We ran DFT-r2SCAN on NiB in Cmcm and found that its lattice parameter b is 7.309 Å. In experiments on it, a = 2.925, b = 7.396, c = 2.966 Å (diffraction, on the paper's own axes).